Computed values

According to r²SCAN, filled skutterudite Ge12LaPt4 has a hull distance of 10 meV/atom, a cohesive energy of 4.72 eV/atom, a total density of states (TDOS) at E_F of 0.59 per eV per atom, a γ_band of 23.6 mJ/(mol K²), a mass per unit volume of 9.16 g cm⁻³ and a formation energy with SOC of -0.411 eV/atom. When it is measured, the Sommerfeld coefficient is 76 mJ/(mol K²) (filled skutterudite, specific heat).

At the r²SCAN+rVV10 level, tetragonal BaFGeIn in #129 shows a vibrational entropy S_vib at T = 50 K of 22.8 J/(mol K), a vibrational entropy S_vib at T = 100 K of 61.6 J/(mol K), a vibrational entropy S_vib at T = 200 K of 118.8 J/(mol K), a vibrational entropy S_vib at T = 298 K of 156.4 J/(mol K), a vibrational entropy S_vib at T = 600 K of 224.4 J/(mol K) and a vibrational entropy S_vib at T = 1000 K of 275.2 J/(mol K).

According to PBEsol+DMFT, cubic IrNbTa2 in #225 has an electronic heat capacity coefficient of 3.952 mJ/(mol K²).

According to r²SCAN, tetragonal CuSn2Ta in #129 has a hull distance of 188 meV/atom, a cohesive energy of 4.43 eV/atom, a total density of states (TDOS) at E_F of 0.29 per eV per atom, a γ_band of 2.72 mJ/(mol K²), a mass per unit volume of 10.78 g cm⁻³ and a formation energy with SOC of 0.161 eV/atom.

According to r²SCAN, zinc-blende GaN in F-43m (at 12 GPa) has an average linear CTE at 300 K of 2.397 ppm/K, a Grüneisen γ(300 K) of 0.685, a C_p at 300 K of 33.66 J/(mol K) and an entropy S at T = 298.15 K of 30.58 J/(mol K). Experimentally, GaN (P63mc) at ambient pressure has a heat capacity of 36 J/(mol K) and a standard entropy of 36.4 J/(mol K) (at 298 K, by low-temperature heat-capacity calorimetry). Experimentally, GaN (hexagonal, P63mc) at ambient pressure has a linear thermal expansion coefficient of 5.59 10⁻⁶/K (used for in-plane mismatch).

According to PBEsol+DMFT, CoLi7 in Fm-3m (remark: not the ground state) has an electronic heat capacity coefficient of 54.920 mJ/(mol K²).

According to PBEsol+DMFT, orthorhombic AuTi3 in #63 has an electronic heat capacity coefficient of 10.348 mJ/(mol K²).

According to r²SCAN+U, YCrO3 in Pnma has a heat capacity C_v at 50 K of 9.0 J/(mol K), a heat capacity C_v at 100 K of 32.0 J/(mol K), a heat capacity C_v at 200 K of 72.5 J/(mol K), a heat capacity C_v at 298 K of 94.5 J/(mol K), a heat capacity C_v at 600 K of 115.5 J/(mol K) and a heat capacity C_v at 1000 K of 121.5 J/(mol K).

According to PBEsol+DMFT, TiHfNbC3 in Imm2 has an electronic heat capacity coefficient of 4.182 mJ/(mol K²).

At the PBEsol+DMFT level, tetragonal CrNi4 in #87 (remark: doubtful: the result may owe much to the strain of another method's geometry) shows an electronic heat capacity coefficient of 26.625 mJ/(mol K²).

According to r²SCAN, monoclinic RhSc3Si3 in #12 has a hull distance of 18 meV/atom, a cohesive energy of 5.50 eV/atom, a total density of states (TDOS) at E_F of 0.48 per eV per atom, a γ_band of 7.84 mJ/(mol K²) and a mass per unit volume of 4.40 g cm⁻³.

At the PBEsol+DMFT level, tetragonal Mn4Mo5V in #123 shows an electronic heat capacity coefficient of 63.83 mJ/(mol K²).

According to PBEsol+DMFT, CoFe7B4 in Amm2 (at 6 GPa) has an electronic heat capacity coefficient of 131.0 mJ/(mol K²).

According to r²SCAN, tetragonal Au4InLa2Zn3 in #115 has a hull distance of 20 meV/atom, a cohesive energy of 3.46 eV/atom, a total density of states (TDOS) at E_F of 0.69 per eV per atom, a γ_band of 16.3 mJ/(mol K²), a mass per unit volume of 10.61 g cm⁻³ and a formation energy with SOC of -0.648 eV/atom.

According to r²SCAN, cubic BGa2Pt6 in #225 has a hull distance of 111 meV/atom, a cohesive energy of 5.47 eV/atom, a total density of states (TDOS) at E_F of 0.49 per eV per atom, a γ_band of 10.35 mJ/(mol K²), a mass per unit volume of 16.73 g cm⁻³ and a formation energy with SOC of -0.333 eV/atom.

According to r²SCAN, tetragonal La2Pd2Zn in #127 has a hull distance of 42 meV/atom, a cohesive energy of 4.24 eV/atom, a total density of states (TDOS) at E_F of 0.57 per eV per atom, a γ_band of 6.75 mJ/(mol K²) and a mass per unit volume of 7.78 g cm⁻³.

At the r²SCAN level, cubic CoCuPt6 in #225 shows a hull distance of 9 meV/atom, a cohesive energy of 5.47 eV/atom, a total density of states (TDOS) at E_F of 0.84 per eV per atom, a γ_band of 15.76 mJ/(mol K²), a mass per unit volume of 18.57 g cm⁻³ and a formation energy with SOC of -0.094 eV/atom.

According to r²SCAN+rVV10, orthorhombic C5HF4N in #62 has a vibrational entropy S_vib at T = 50 K of 29 J/(mol K), a vibrational entropy S_vib at T = 100 K of 64 J/(mol K), a vibrational entropy S_vib at T = 200 K of 122 J/(mol K), a vibrational entropy S_vib at T = 298 K of 172 J/(mol K), a vibrational entropy S_vib at T = 600 K of 292 J/(mol K) and a vibrational entropy S_vib at T = 1000 K of 406 J/(mol K).

According to PBEsol+DMFT, B2 RuAl in Pm-3m (-3.6% uniaxial strain along [001]) has an electronic heat capacity coefficient of 4.310 mJ/(mol K²).

At the r²SCAN level, ZrRhSi in P-62m shows a hull distance of 38 meV/atom, a cohesive energy of 6.39 eV/atom, a total density of states (TDOS) at E_F of 0.64 per eV per atom, a γ_band of 4.53 mJ/(mol K²) and a mass per unit volume of 7.71 g cm⁻³.

According to r²SCAN, orthorhombic Pd2Si2Zr in #36 has a hull distance of 23 meV/atom, a cohesive energy of 5.45 eV/atom, a total density of states (TDOS) at E_F of 0.36 per eV per atom, a γ_band of 4.25 mJ/(mol K²) and a mass per unit volume of 7.56 g cm⁻³.

At the r²SCAN level, trigonal CaMg2P2 in #164 shows a heat capacity C_v at 50 K of 15.5 J/(mol K), a heat capacity C_v at 100 K of 56.0 J/(mol K), a heat capacity C_v at 200 K of 97.5 J/(mol K), a heat capacity C_v at 298 K of 111.0 J/(mol K), a heat capacity C_v at 600 K of 121.0 J/(mol K) and a heat capacity C_v at 1000 K of 123.5 J/(mol K).

According to r²SCAN+U, EuCu(CO3)2 in C2/c has a hull distance of 0.0 meV/atom, a total density of states (TDOS) at E_F of 0.69 per eV per atom, a γ_band of 16.4 mJ/(mol K²) and a mass per unit volume of 4.95 g cm⁻³.

According to r²SCAN, amorphous Cu50Nb12.5Ni12.5Ti12.5Zr12.5 (remark: a learned potential made the glass) has a total density of states (TDOS) at E_F of 0.72 per eV per atom and a γ_band of 2.0 ×10⁻⁴ k_B/K per atom.

According to r²SCAN, tetragonal BiCCaY2 in #123 has a hull distance of 69 meV/atom, a cohesive energy of 4.71 eV/atom, a total density of states (TDOS) at E_F of 0.42 per eV per atom, a γ_band of 4.95 mJ/(mol K²), a mass per unit volume of 6.04 g cm⁻³ and a formation energy with SOC of -0.648 eV/atom.

According to r²SCAN, rhombohedral Cr3FeMo2 in #166 has a hull distance of 261 meV/atom, a cohesive energy of 4.14 eV/atom, a total density of states (TDOS) at E_F of 1.05 per eV per atom, a γ_band of 14.82 mJ/(mol K²) and a mass per unit volume of 8.69 g cm⁻³.

At the PBEsol level, tetragonal AgAl2Ti in #123 shows a lowest zone-center optical phonon frequency (negative if imaginary) of 97.92 cm⁻¹, an average linear CTE at 300 K of 12.57 ppm/K, a Grüneisen γ(300 K) of 1.819, a C_p at 300 K of 94.72 J/(mol K) and an entropy S at T = 298.15 K of 117.68 J/(mol K).

According to PBEsol, CO2 in P43212 has a lowest zone-center optical phonon frequency (negative if imaginary) of 159.3 cm⁻¹, an average linear CTE at 300 K of 5.809 ppm/K, a Grüneisen γ(300 K) of 0.887, a C_p at 300 K of 35.16 J/(mol K) and an entropy S at T = 298.15 K of 23.649 J/(mol K).

According to r²SCAN+rVV10, monoclinic SrTe8Zr4 in #12 has a hull distance of 44 meV/atom, a cohesive energy of 4.71 eV/atom, a total density of states (TDOS) at E_F of 0.42 per eV per atom, a γ_band of 12.9 mJ/(mol K²), a mass per unit volume of 5.51 g cm⁻³ and a formation energy with SOC of -1.167 eV/atom.

According to r²SCAN, monoclinic AsFeSe in #10 has a hull distance of 91 meV/atom, a cohesive energy of 3.55 eV/atom, a total density of states (TDOS) at E_F of 0.14 per eV per atom, a γ_band of 0.99 mJ/(mol K²) and a mass per unit volume of 7.17 g cm⁻³. In the lab, AsFeSe (arsenopyrite type, P21/c) shows a density of 7.24 g/cm³ (298 K, X-ray density).

According to r²SCAN, Sr2Cu4BiAs3 in P-4m2 has a hull distance of 65 meV/atom, a cohesive energy of 3.53 eV/atom, a total density of states (TDOS) at E_F of 0.26 per eV per atom, a γ_band of 6.2 mJ/(mol K²), a mass per unit volume of 7.15 g cm⁻³ and a formation energy with SOC of -0.513 eV/atom.

According to r²SCAN, hexagonal GaNiY in #194 has a hull distance of 37 meV/atom, a cohesive energy of 4.49 eV/atom, a total density of states (TDOS) at E_F of 0.76 per eV per atom, a γ_band of 5.40 mJ/(mol K²) and a mass per unit volume of 6.51 g cm⁻³.